[DFT-HSE06] monoclinic Br1 Cl1 H2 K4 in P2/m (remark: without LO-TO splitting): highest Γ-point phonon frequency = 606 cm-1
[DFT-HSE06] tetragonal Ca1 In1 N1 Sr2 in P4/mmm (remark: without LO-TO splitting): highest Γ-point phonon frequency = 274 cm-1
[DFT-PBEsol] Ca2Cu2PAs in P-6m2, +0.8% uniaxial strain along [1-100] (remark: without LO-TO splitting): highest Γ-point phonon frequency = 278 cm-1
[r²SCAN+rVV10] HgSe in Pnma (remark: without LO-TO splitting): highest Γ-point phonon frequency = 197 cm-1 [expt.: HgSe (F-43m): highest zone-centre phonon = 133 cm⁻¹ (90 K, Raman scattering)]
[DFT-HSE06] GaAl3BAs5 in R3m, +1.5% biaxial strain in the (0001) plane (remark: without LO-TO splitting): highest Γ-point phonon frequency = 647 cm-1
[DFT-PBEsol] YScAg in I4mm (remark: without LO-TO splitting): highest Γ-point phonon frequency = 169 cm-1
[vdW-DF-cx] tetragonal Mo1 Pt2 Zn1 in P4/mmm, keeping the MoRh2Zn lattice (remark: without LO-TO splitting): highest Γ-point phonon frequency = 252 cm-1
[MACE-MPA-0 (machine-learned potential)] orthorhombic Ir1 Ni3 in Immm (remark: without LO-TO splitting): highest Γ-point phonon frequency = 268 cm-1
[r²SCAN+rVV10] La3MnS6 in Cmc21 (remark: without LO-TO splitting): highest Γ-point phonon frequency = 335 cm-1
[DFT-PBEsol] rhombohedral In3 N7 Sc4 in R3m, uniaxial ε_[0001] = -4.5%, ε⊥ = 0 (remark: without LO-TO splitting): highest Γ-point phonon frequency = 649 cm-1
[HSE06+D3] orthorhombic At1 Cl3 in Cmc21, +1.8% shear deformation between [100] and [001] (remark: doubtful: it relaxed to a cell whose proportions differ from the given one's by over 8%; without LO-TO splitting): highest Γ-point phonon frequency = 334 cm-1
[DFT-r2SCAN] Gd2Mo3O12 in C2/c (remark: without LO-TO splitting): highest Γ-point phonon frequency = 929 cm-1
[DFT-r2SCAN] hexagonal B1 Li1 in P63/mmc (remark: has imaginary modes; without LO-TO splitting): highest Γ-point phonon frequency = 1403 cm-1
[DFT-r2SCAN] monoclinic Nd1 O9 Ta3 in P21/m (remark: has imaginary modes; without LO-TO splitting): highest Γ-point phonon frequency = 961 cm-1
[PET-OMat-S (machine-learned potential)] tetragonal Ni2 Si2 Zr1 in I4/mmm (remark: without LO-TO splitting): highest Γ-point phonon frequency = 483 cm-1
[r²SCAN+U] orthorhombic F3 Na1 Ni1 in Pnma (remark: without LO-TO splitting): highest Γ-point phonon frequency = 519 cm-1